Compound  Symmetry  measured  Method  Remark  Result
K2VCl6  Immm  -  r2SCAN+U+rVV10  -  calculated min. direct gap 0.88 eV
TlFeF4  C2/c  -  HSE  -  calculated min. direct gap 3.65 eV; calculated band gap in the presence of spin-orbit coupling 3.63 eV
PrBi$_{2}$O$_{4}$Br  P4/mmm, #123  -  HSE  4f levels left out  calculated min. direct gap 2.88 eV; calculated band gap in the presence of spin-orbit coupling 1.97 eV
olivine-type Mn$_{2}$SnSe$_{4}$  -  -  HSE  -  calculated min. direct gap 1.42 eV; calculated band gap in the presence of spin-orbit coupling 1.32 eV
HfTiO4  C2/c  -  r²SCAN  -  calculated min. direct gap 3.69 eV
HfSnN2  R3m  -  r2SCAN+rVV10  -  calculated min. direct gap 1.94 eV
Li8P2Se  Immm  -  HSE  -  calculated min. direct gap 2.18 eV; calculated band gap in the presence of spin-orbit coupling 2.18 eV
K$_{4}$Hf$_{5}$O$_{12}$  P$\bar{3}$m1, #164  -  HSE  -  calculated min. direct gap 4.73 eV
otavite (CdCO3)  R-3c  -  optB88-vdW  -  calculated min. direct gap 3.72 eV
InAlF$_{6}$  C2/m, #12  -  HSE  -  calculated min. direct gap 7.41 eV; calculated band gap in the presence of spin-orbit coupling 7.32 eV
TlGaTe2  I4/mcm  band gap 0.84 eV (thermal gap from electrical transport)  HSE  -  calculated min. direct gap 0.90 eV; calculated band gap in the presence of spin-orbit coupling 0.70 eV
BPH  R3m, #160  -  HSE  -  calculated min. direct gap 4.11 eV
YCrF6  Fm-3m  -  HSE  -  calculated min. direct gap 5.81 eV
LaTiSbO$_{6}$  P$\bar{1}$, #2  -  HSEsol  -  calculated min. direct gap 4.64 eV; ρ$_{calc}$ 5.63 g/cc
SnO2  Pbcn  SnO2 (P42/mnm): band gap 3.6 eV (bulk); SnO2 (rutile, P42/mnm): band gap 3.7 eV  HSE  -  calculated min. direct gap 3.02 eV; calculated band gap in the presence of spin-orbit coupling 3.02 eV; calculated direct band gap with SOC 3.02 eV
low-temperature monoclinic barium bismuth oxide  P2$_{1}$/c, #14  -  HSE  -  calculated min. direct gap 1.79 eV
C7H11NOS  P-1  -  HSE  -  calculated min. direct gap 5.21 eV; calculated band gap in the presence of spin-orbit coupling 5.21 eV
InTaO3  C2/m  -  HSE  -  calculated min. direct gap 2.29 eV
antifluorite sodium polonide  -  -  HSE  -  calculated min. direct gap 1.99 eV; calculated band gap in the presence of spin-orbit coupling 1.24 eV; calculated direct band gap with SOC 1.24 eV
KAg$_{2}$HfF$_{8}$  P$\bar{1}$, #2  -  HSE  -  calculated min. direct gap 1.24 eV; calculated band gap in the presence of spin-orbit coupling 1.23 eV
LiMn$_{2}$P$_{3}$O$_{10}$  P2$_{1}$/m, #11  -  r2SCAN+U  -  calculated min. direct gap 4.60 eV
YLF (lithium yttrium tetrafluoride)  -  band gap 10.3 eV (scheelite, single crystal)  HSE06+D3  -  calculated min. direct gap 10.45 eV
Ba$_{2}$NdAlO$_{5}$  P2$_{1}$, #4  -  r²SCAN  4f levels left out  calculated min. direct gap 4.47 eV
Li2PbMnI6  R3, rhombohedral  -  r2SCAN+U+rVV10  -  calculated min. direct gap 3.06 eV; calculated band gap in the presence of spin-orbit coupling 2.39 eV
BaPuV2O8  C2/m  -  HSE  -  calculated min. direct gap 3.33 eV
C$_{8}$H$_{10}$CuN$_{4}$O$_{6}$  P$\bar{1}$, #2  -  HSE  -  calculated min. direct gap 3.34 eV
MgSn(BO3)2  R-3  -  r2SCAN+U  -  calculated min. direct gap 4.78 eV; calculated band gap in the presence of spin-orbit coupling 4.68 eV
(SOF3)(AsF6)  Pnma  -  HSE  -  calculated min. direct gap 7.35 eV; calculated band gap in the presence of spin-orbit coupling 7.33 eV
wolframite InTaO4  P2/c  -  HSE  -  calculated min. direct gap 5.55 eV; calculated band gap in the presence of spin-orbit coupling 5.36 eV
NaNiCo$_{3}$O$_{8}$  C2/m, #12  -  HSE  -  calculated min. direct gap 2.67 eV
CuZn$_{2}$GaTe$_{4}$  I$\bar{4}$2m, #121  -  HSE  -  calculated min. direct gap 1.77 eV
LiMn(CO3)2  P-1  -  HSE  -  calculated min. direct gap 3.05 eV